Ag2PdP2O7 [C2/c], holes by HSE06 with spin–orbit coupling => Seebeck coefficient at 300 K (doping 1e+18 per cm³) 625 μV/K, Seebeck coefficient at 300 K (doping 1e+19 per cm³) 428 μV/K, Seebeck coefficient at 300 K (doping 1e+20 per cm³) 240 μV/K, Seebeck coefficient at 300 K (doping 1e+21 per cm³) 93 μV/K
trigonal SnCrInCl₆ [P312] by r2SCAN+U+rVV10 => energy above hull 87 meV/atom, density 3.20 g/cm³, formation energy with spin-orbit coupling -1.158 eV/atom
tetragonal Pd₉PtNb₂ [P4/mmm], indium-for-palladium substitution (site 3 of 4), 1 in 18 by r²SCAN (remark: doubtful) => substitution energy 1.48 eV
CePO4 [P6222] by r2SCAN+U => gap slope with pressure -3.6 meV/GPa, calculated gap slope with log volume 0.36 eV, calculated least direct gap slope with log volume 0.36 eV, log moment slope with log volume 0.01, hydrostatic bulk modulus 99.7 GPa [expt.: CePO4 (P21/c): bulk modulus 121 GPa (polycrystal)]
zincospiroffite (Zn₂Te₃O₈), samarium-for-tellurium substitution, site 8f at 0.14 0.2 0.05 by HSE06 (remark: further charges may be stable; 4f levels left out) => transition level above valence band (+1/-1) 1.34 eV, transition level below conduction band (+1/-1) 3.41 eV
monoclinic CoNb₂Si₂ [C2/m] by r²SCAN => states at the Fermi level 0.30 per eV per atom
orthorhombic PdPS [Pbcn], sulfur monovacancy, in the growth that favours it most by r2SCAN+rVV10 with HSE06 band edges (remark: further charges may be stable) => formation energy with Fermi level at valence band top (charge 0) 2.26 eV, formation energy with Fermi level at valence band top (charge -2) 5.98 eV
monoclinic C₁₃H₁₆O [Cc] by r2SCAN+rVV10 shifted to the HSE06 gap => refractive index at 589 nm (at 42° from c) 1.70, refractive index at 589 nm (along b) 1.77, refractive index at 589 nm (at 27° from a) 1.79